Simulation summary

1. Ag1 Li1 in P4/mmm: GGA-PBE (remark: doubtful: the cell and its end members may not have kept one structure) energy of mixing from Li and Ag in the Fm-3m structure -229.2 meV/atom
2. fcc copper, (001)-plane biaxial strain: +1.6%: EAM (force field) volume 12.1 Å³ per atom; vs experimental value: unstrained Cu (Fm-3m): volume = 11.81 Å³/atom (diffraction)
3. NaBiTi2O6 (sodium bismuth titanate) in P4mm: r2SCAN meta-GGA formation energy -2.65 eV per atom
4. Be1 Pt1 Si1 in Pnma: r2SCAN meta-GGA formation energy -0.44 eV per atom
5. AgAlO2 in Pna21, (010) surface, 3.4 Å film: LAK surface ionization energy 6.33 eV
6. Ge1 Mo1 W1 in P3m1: r2SCAN meta-GGA lowest optical phonon at the zone centre (negative if imaginary) 25.13 cm⁻¹
7. NaCl-type sodium bromide: GGA-PBEsol (remark: without LO-TO splitting) highest zone-center phonon 138 cm⁻¹; vs experimental value: NaBr (Fm-3m): highest zone-centre phonon = 135 cm⁻¹ (film, far-infrared transmission)
8. ordered ZnS0.5Se0.5(11-20) surface in R3m, 5.8 Å slab: RPBE surface electron affinity 3.31 eV
9. Cl1 Cu1 I1 in Cm: r2SCAN+rVV10 calculated band gap 0.43 eV
10. B2CN in P-4m2: r2SCAN meta-GGA density 3.15 g/cm³, energy above competing phases 325 meV/atom, cohesive energy 6.60 eV/atom, states at Fermi level 0.14 per eV per atom
11. Ca1 O6 Pb1 Te1 in P42nm: r2SCAN meta-GGA volume 13.3 Å³ per atom
12. As2 Be1 K4 in R-3m: HSE06 hybrid DFT calculated band gap 1.55 eV